Compound; Symmetry; Case; Method; Remark; top zone-centre optical mode [cm⁻¹]; measured
In4RhCu intermetallic; #97; -; r2SCAN; without LO-TO splitting; 207; -
PbHgSn4S2Te4; #8; -; r2SCAN; without LO-TO splitting; 249; -
K4MnCl6 (potassium hexachloromanganate(II)); #229; -; r²SCAN+U+rVV10; "has imaginary modes; without LO-TO splitting"; 223; -
In6PAs4Sb; #156; -; PBEsol; without LO-TO splitting; 299; -
CsMoSO6; P312; -; MACE-MPA-0 (machine-learned potential); without LO-TO splitting; 707; -
SnTaNbO6; Cm; -0.5% biaxial strain in the (001) plane; PBEsol; without LO-TO splitting; 808; -
Ti2MnFeIr2Al2; P-4m2; -; r²SCAN+rVV10; "doubtful; without LO-TO splitting"; 357; -
zirconium molybdenum oxide ZrMoO4; #12; -; r²SCAN+U; without LO-TO splitting; 781; -
Pb4CdSTe4; R3m; -; HSE06; without LO-TO splitting; 191; -
AcF2I; #164; -0.8% uniaxial strain along [1-100]; HSE06+D3(BJ); without LO-TO splitting; 339; -
niobium hafnium sulfide NbHfS4; #187; -; rVV10; without LO-TO splitting; 371; -
BeO; P42/mnm; -1% uniaxial strain along [110]; Tersoff (force field); without LO-TO splitting; 2001; unstrained BeO (bromellite, P63mc): highest zone-centre phonon = 1097 cm⁻¹ (Raman)
In4GaPAs4; R3m; +4.5% biaxial strain in the (0001) plane; r2SCAN; without LO-TO splitting; 338; -
Zn5SeTe4; I-4; -; Stillinger-Weber (force field); without LO-TO splitting; 304; -
CdHgS2; P3m1; -; r2SCAN; without LO-TO splitting; 290; -
indium aluminum chromium sulfide InAl2CrS6; #15; -; r2SCAN; without LO-TO splitting; 474; -
rock-salt lead sulphide; -; -; rVV10; without LO-TO splitting; 62; highest zone-centre phonon = 65.04 cm⁻¹ (300 K, zone-centre TO phonon)
Bi2O6C4; #12; -; r²SCAN+rVV10; without LO-TO splitting; 1812; -
nickel silver nitride Ni3AgN; #221; +1.5% biaxial strain in the (001) plane; r2SCAN; without LO-TO splitting; 580; -
SrNiAuZn2 intermetallic; #63; -; PBEsol; without LO-TO splitting; 228; -
ordered In0.5Al0.5N; #31; -; PBEsol; without LO-TO splitting; 718; -
C2H6SeSCl2; P21; -; r²SCAN+rVV10; without LO-TO splitting; 3165; -
strontium tungsten oxide Sr2WO5; #15; -; r2SCAN; "has imaginary modes; without LO-TO splitting"; 881; -
GaSb (gallium(III) antimonide); #136; -; r²SCAN+rVV10; "has imaginary modes; without LO-TO splitting"; 239; GaSb (F-43m): highest zone-centre phonon = 226 cm⁻¹ (by Raman scattering, on a bulk sample)
Ag2MgSiSe4; #82; -; PBEsol; without LO-TO splitting; 389; -
CrFeSr2AsO3; #129; -; r2SCAN; without LO-TO splitting; 661; -
AlBiPAs; #115; on the lattice of TlAlPAs; LDA; without LO-TO splitting; 458; -
zirconium niobium molybdenum phosphide ZrNbMoP3; #146; -; PBEsol; without LO-TO splitting; 395; -
PbSi4C; #44; -3.6% uniaxial strain along [010], other dimensions held; HSE06; without LO-TO splitting; 670; -
rubidium chromium sulfide RbCrS2; #160; -2% biaxial strain in the (10-10) plane; r2SCAN; without LO-TO splitting; 339; -
olivine-type EuNaGeO4; -; -; r2SCAN; without LO-TO splitting; 808; -
NH4TiOF3; Pma2; -; r²SCAN+rVV10; "has imaginary modes; without LO-TO splitting"; 3439; -